r2SCAN+rVV10 run on SnAgTl2Te4 (space group C2) finished: calculated band gap = 0.00 eV
an estimate of Ce³⁺'s light (PBEsol ΔSCF and a learned potential's force constants) run on Al2Ca2SiO7 (space group P21) finished: estimated Ce³⁺ Stokes shift = 0.28 eV, estimated FWHM of each of the two Ce³⁺ emission bands at 300 K = 221 meV